Simulation summary

HSE predicts that the yttrium bismuth aluminum oxide YBiAl2O6 in Pmc21 has a computed least direct gap of 4.81 eV and a computed band gap with spin-orbit coupling of 3.83 eV. HSE predicts that Rb2PtTeS in Imm2 has a computed least direct gap of 2.63 eV, a computed band gap with spin-orbit coupling of 1.87 eV and a computed least direct gap with spin-orbit coupling of 2.41 eV. r2SCAN+U gives the strontium iron niobium oxide Sr2FeNbO6 in P4/mmm a computed least direct gap of 2.31 eV. HSE gives Rb3Ge2TaO8 in P-3m1 a computed least direct gap of 5.05 eV, a computed band gap with spin-orbit coupling of 4.89 eV and a computed least direct gap with spin-orbit coupling of 5.00 eV. r2SCAN+rVV10 gives the potassium mercury gold selenide KHgAuSe2 in P2/c a computed least direct gap of 1.98 eV and a computed band gap with spin-orbit coupling of 1.44 eV. B3LYP gives the mercury indium sulfide HgIn2S4 in Fd-3m (structure from r2SCAN relaxation) a computed least direct gap of 1.88 eV. In experiments on it, the smallest direct gap is 1.75 eV (optical reflection). HSE predicts that the rubidium lanthanum vanadium oxide Rb3LaV2O8 in P21/m has a computed least direct gap of 5.38 eV and a computed band gap with spin-orbit coupling of 5.33 eV. r2SCAN+rVV10 gives the thallium lead uranium selenide Tl2Pb3USe6 in C2/m a computed least direct gap of 1.01 eV and a computed band gap with spin-orbit coupling of 0.69 eV. r²SCAN gives the Hf-Pt-Al-Bi compound Hf2Pt2AlBi in I-42d a computed least direct gap of 0.98 eV and a computed band gap with spin-orbit coupling of 0.87 eV. HSE predicts that the cesium zinc hydride CsZnH3 in P21/c has a computed least direct gap of 4.65 eV and a computed band gap with spin-orbit coupling of 4.65 eV. HSE gives the barium gold fluoride BaAuF6 in C2/m a computed least direct gap of 2.67 eV and a computed band gap with spin-orbit coupling of 2.54 eV. HSE predicts that MgTiF6 in R-3 has a computed least direct gap of 7.19 eV. HSE gives Pb3PoO4Br2 in Amm2 a computed least direct gap of 2.97 eV, a computed band gap with spin-orbit coupling of 2.27 eV and a computed least direct gap with spin-orbit coupling of 2.71 eV. HSE predicts that the lithium gallium aluminum oxide LiGa2Al3O8 in P4332 has a computed least direct gap of 5.94 eV and a computed band gap with spin-orbit coupling of 5.91 eV. r2SCAN+U gives the barium terbium tungsten oxide Ba2TbWO6 in C2/m (remark: 4f levels left out) a computed least direct gap of 1.08 eV and a computed band gap with spin-orbit coupling of 0.99 eV. GW (G₀W₀@r2SCAN) gives B2O3-I a computed least direct gap of 10.55 eV, a quasiparticle weight at valence top of 0.81 and a quasiparticle weight at conduction bottom of 0.85. HSE gives the neodymium iron oxide Nd3FeO6 in Cmc21 (remark: 4f levels left out) a computed least direct gap of 4.65 eV. HSE gives LaZnGa2AlP4O in P63mc a computed least direct gap of 2.06 eV, a density of 4.26 g/cm³ and an energy above competing phases of 51 meV/atom. HSE gives NbSeSCl2 in P-1 a computed least direct gap of 2.42 eV and a computed band gap with spin-orbit coupling of 2.27 eV. HSE gives Ca2Hf2TiSn3O14 in Cc a computed least direct gap of 4.79 eV. HSE gives Ca6AsP2I3 in C2/m a computed least direct gap of 2.62 eV, a computed band gap with spin-orbit coupling of 2.23 eV and a computed least direct gap with spin-orbit coupling of 2.59 eV. HSE predicts that the barium rhodium niobium oxide Ba4Rh3NbO12 in R-3m has a computed least direct gap of 1.24 eV, a computed band gap with spin-orbit coupling of 1.04 eV and a computed least direct gap with spin-orbit coupling of 1.24 eV. HSE gives Ra2MnWO6 in Fm-3m a computed least direct gap of 3.61 eV and a computed band gap with spin-orbit coupling of 3.57 eV. HSE predicts that NaSrMgBiTe in P4/nmm has a computed least direct gap of 1.43 eV. HSE gives In2AsP in P-4m2 a computed least direct gap of 0.89 eV and a computed band gap with spin-orbit coupling of 0.82 eV. HSE gives Bi(AsF6)F2 in P21/m a computed least direct gap of 6.28 eV, a computed band gap with spin-orbit coupling of 5.66 eV and a computed least direct gap with spin-orbit coupling of 5.79 eV. HSE predicts that the cesium yttrium zinc telluride CsYZnTe3 in Cmcm has a computed least direct gap of 2.14 eV, a computed band gap with spin-orbit coupling of 1.87 eV and a computed least direct gap with spin-orbit coupling of 1.90 eV. HSE gives MgSb2Te4 in C2/m a computed least direct gap of 1.04 eV, a computed band gap with spin-orbit coupling of 0.70 eV and a computed least direct gap with spin-orbit coupling of 0.80 eV. HSE gives the calcium vanadium oxide CaV3O7 in Pnma a computed least direct gap of 3.95 eV. r²SCAN predicts that the calcium lanthanum niobium oxide Ca2LaNbO6 in Pc has a computed least direct gap of 4.16 eV. HSE gives the strontium zirconium technetium oxide Sr2ZrTcO6 in P4/mmm a computed least direct gap of 3.08 eV. HSE predicts that Rb2TeO3 in P-3 has a computed least direct gap of 5.00 eV, a computed band gap with spin-orbit coupling of 4.83 eV, a density of 4.08 g/cm³ and an energy above competing phases of -108 meV/atom.